According to r²SCAN+rVV10, CaEuSnCl₆ (space group P3m1) has a ¹¹⁹Sn Mössbauer quadrupole splitting ΔE_Q of 0.04 mm/s.
At the DFT (PBEsol) level, FeIr3 (space group Pm-3m) (remark: doubtful) shows a density of states within about 0.4 eV of the Fermi energy of 1.124 states/eV per atom.
According to r2SCAN meta-GGA, NiAs-type NiTe has a V/N of 18.3 Å³/atom. Measurements on it find a volume of 18.15 Å³/atom (diffraction).
According to DFT (PBEsol), hexagonal La₂O₃ (space group P3̄m1) (-3.6% uniaxial strain along [0001]) has a hole eff. mass (directional harmonic avg.) of 1.660 mₑ, a strain energy of 5.828 meV/atom and a σ (uniaxial, tension positive) of -3.113 GPa.
At the DFT (PBE) level, LiCaAs (space group Pnma) (no spin) shows a ρ_calc of 3.25 g/cm^3 and a cohesive energy of 3.23 eV atom⁻¹.
At the PET-OMAD-S (machine-learned potential) level, half-Heusler MgPtSb (space group F4̄3m) shows a bulk modulus of 95 GPa.
According to strained cells' levels (r²SCAN, without spin-orbit coupling), Cs₂LiBiBr₆ (space group Fm3̄m) (temperature: 300, bands: hse06, carriers: holes, doping: 19) has a valence-band deformation potential of 1.1 eV.
At the DFT (PBEsol) level, D022 VAl₃ shows a lowest zone-centre optic mode frequency (negative when imaginary) of 221.0 1/cm.
At the HSE06 hybrid DFT level, BaCuTeF (space group P4/nmm) shows a theoretical smallest valence-to-conduction band separation at the same k-point of 1.94 eV. Experimentally, it has a band gap of 2.3 eV (P4/nmm, 298 K, bulk).
At the DFT-LDA level, PdNiSi2 (space group Pmn21) shows a heat of formation of -0.54 eV atom⁻¹.
At the GW (G₀W₀@PBE) level, Na2Ba2H3F3 (space group P-4m2) (at 6 GPa) shows a theoretical band gap E_g of 5.81 eV.
At the r²SCAN fit to orders, Monte Carlo level, Sr2Ni2O3F2 (space group Fmmm) (transition: Néel) shows a T_N (fit to magnetic configurations) of 509 K.
According to AM05+SOC, TaVC (space group P3m1) has a density of states within about 0.2 eV of the Fermi energy of 0.404 states/eV per atom and a mean Fermi velocity ⟨v_F⟩ of 2.384 10⁵ m/s.
At the G₀W₀@HSE06 level, Cs₂Au₂ZnAs₂ (space group C2/m) (start: HSE06) shows a lowest direct QP gap from one-shot GW starting from HSE06 of 3.13 eV and a G0W0 offset of the lowest direct gap above the band gap (HSE06 starting point) of 0.22 eV.
At the r2SCAN meta-GGA level, the (111) face of ScNi (space group Cmcm) (no spin) shows an E_vac − E_F of 3.56 eV.
At the r2SCAN meta-GGA level, AgCuS (space group Cmcm) shows a V/N of 18.3 Å³/atom. Experimentally, it has a volume of 18.00 Å³/atom (diffraction).